Calculated properties

[DFT-PBE] cubic perovskite potassium magnesium trifluoride: bulk modulus = 67 GPa [experiment: bulk modulus = 71.2 GPa (cubic perovskite, high-pressure synchrotron powder x-ray diffraction)]